The first ionisation energy of gallium is 6.00 eV.

The first ionisation energy of tin is 7.34 eV.

The first ionisation energy of the ruthenium atom is 7.36 eV.

Palladium has a first ionisation energy of 8.34 eV.

What is the first ionisation energy of lanthanum? It is 5.58 eV.

The measured first ionisation energy of zirconium is 6.63 eV.